Calculated properties

Formula; Space group; Case; Functional; Remark; Result; measured
monoclinic YNbSe4; C2/c; (010) biaxial strain, ε = -1%; r2SCAN; -; minimum optical phonon frequency ω_min at the Γ point (imaginary modes negative) 55.17 1/cm; -
hexagonal Ba5Re3O15Cl; P63cm; Cl interstitial; r2SCAN with HSE06 band edges; -; "ZPL (e⁻ capture at q = 0) 2.16 eV; dFC (electron capture, initial charge state 0) 1.04 eV; average phonon energy for electron capture in charge state 0 31 meV; HR factor S, lower limit (e⁻ capture, charge state 0) 34.1; classical barrier for nonradiative electron capture in the 0 charge state 0.30 eV; emission maximum assuming radiative electron capture by a center of charge 0 1.11 eV"; -
orthorhombic CdCrO4; Cmcm; (010)-oriented surface, non-spin-polarized; r2SCAN+rVV10; -; surface energy 0.67 J m-2; -
tetragonal CdIn2GeAs4; I-42m; -; HSE06+SOC; -; "Seebeck tensor component Saa at 300 K without doping -614 μV/K; Seebeck tensor component Saa at 600 K without doping -300 μV/K; Seebeck tensor component Saa at 900 K without doping -197 μV/K; intrinsic Seebeck coefficient along the c axis at 300 K -542 μV/K; intrinsic Seebeck coefficient along the c axis at 600 K -294 μV/K; intrinsic Seebeck coefficient along the c axis at 900 K -192 μV/K"; -
hexagonal Nb2Co3Ga; P63/mmc; -; r2SCAN; -; "EFG tensor eigenvalue Vzz for Nb -3.63 ×10²¹ V/m²; asymmetry parameter η of the Nb EFG tensor 0.00; magnitude of CQ(Nb) 28.1 MHz; maximum niobium nuclear quadrupole resonance (NQR) frequency 4.68 MHz; EFG tensor eigenvalue Vzz for Co -2.29 ×10²¹ V/m²; asymmetry parameter η of the Co EFG tensor 0.11"; -
Zn(NO3)2; R3; -; r2SCAN+rVV10; -; "m*_DOS (electrons) 2.8 mₑ; electron effective density of states (Nc) at 300 K 1.2e+20 cm^-3; energy offset of the second conduction band from the first 1.58 eV; effective hole mass 3.6 mₑ; hole density-of-states effective mass 12 mₑ; hole effective density of states (Nv) at 300 K 1e+21 cm^-3"; -
monoclinic Cr5Se8; C2/m; -; r2SCAN; -; "product of resistivity and electron mean free path along the least favourable axis 227 ×10⁻¹⁶ Ω m²; degree of spin polarization of the current 98 %"; -
tetragonal Mg5Ag3; I4/mcm; -; r2SCAN; -; "reflectance at 450 nm 84 %; reflectance at 550 nm 85 %; reflectance at 633 nm 84 %; reflectance at 650 nm 84 %"; -
hexagonal CrCoGe; P63/mmc; -; r2SCAN; -; "calculated density 8.086 g/cm^3; ⟨dNN⟩ 2.443 Å; a-axis length 4.050 Å; lattice parameter c 5.307 Å; average Cr-site bond length (14 nearest neighbors) 2.684 Å"; a = 4.092, c = 5.145 Å (300 K, diffraction)
Ti3C2Cl2/single-layer WSi2N4 contact; -; -; r2SCAN+rVV10; -; "Wad (unrelaxed) 0.292 J m-2; equilibrium interlayer distance deq 3.26 Å; work function Φ of the contact 4.75 eV; VL shift on addition of the two-dimensional layer -0.0184 eV"; -
hexagonal TaIrGe; P-62m; -; r2SCAN; -; atomic volume 15.5 Å3/atom; -
orthorhombic Ta3N5; -; P atom occupying a N lattice site, 8f site, fractional coordinates 0, 0.31, 0.07; r2SCAN with HSE06 band edges; further charges may be stable; 300 K emission peak width (FWHM) for capture of a VBM hole by the +3 charge state 0.45 eV; -
Hg4BeSe5; I-4; N on Se's site, site 8g at 0.08 0.82 0.79, in the growth that favours it most; r2SCAN+rVV10 with HSE06 band edges; further charges may be stable; "energy of formation for net charge +1 with the electron chemical potential at the VBM 3.45 eV; energy of formation for net charge -1 with the electron chemical potential at the VBM 3.57 eV"; -
Bi2Se3O10(11-1) with a RuAl(100) overlayer; -; -; r2SCAN+rVV10 with HSE06 band edges; this method failed a lab check: a barrier's change between two metals on one substrate; "φBn 1.27 eV; φBp 3.42 eV"; -
MgScIrCu; F-43m; -; PBEsol; -; "minimum optical phonon frequency ω_min at the Γ point (imaginary modes negative) 112.5 1/cm; total EPC strength λ 0.353; electron mean free path at 300 K 7.631 nm"; -
tetragonal Ba2AuAl7; P4mm; -; r2SCAN; -; E_form -0.39 eV/atom; -
orthorhombic Cs2NaGdSb2; Ibam; -; r2SCAN+rVV10; -; maximum spin moment within an atomic sphere 7.11 μB; -
monoclinic ordered Ta0.5Nb0.5Ge2; C2/m; -; r2SCAN; -; "average QTAIM charge of Ta 0.99 e; average QTAIM charge of Nb 0.96 e; average QTAIM charge of Ge -0.49 e"; -
tetragonal Nb3Si2; P4/mbm; -; r2SCAN; -; "sum of the 0 K compliance matrix elements S11 and S12 2.53 1/TPa; compliance coefficient S13 (0 K) -1.04 1/TPa; compliance coefficient S33 (0 K) 4.12 1/TPa"; -
cubic Sc3ZrAu4; Im-3m; -; revTPSS; -; "calculated density 10.93 g/cm^3; total density of states (TDOS) at EF 0.84 per eV per atom"; -
orthorhombic Zr3AuC; Cmcm; -; r2SCAN; -; "reflectance at 450 nm 37 %; reflectance at 550 nm 51 %; reflectance at 633 nm 55 %; reflectance at 650 nm 55 %"; -
triclinic C19H14O4; P-1; -; HSE06; -; calculated electronic band gap 3.70 eV; -
hexagonal CaC6; P63/mmc; -; r2SCAN; metallic, and in good metals electrons carry most of the heat; "B/G 1.53; longitudinal speed of sound 11.1 km/s; S-wave velocity VS 6.56 km/s; Debye sound velocity vD 7.27 km/s; TD 993 K; minimum lattice thermal conductivity κ_min 2.8 W/(m·K)"; CaC6 (R-3m): Debye temperature 598 K (calorimetric, relaxation calorimetry)
cubic TeN2; Fd-3m; same cell size and shape as WN2; r2SCAN; -; minimum optical phonon frequency ω_min at the Γ point (imaginary modes negative) -252.8 1/cm; -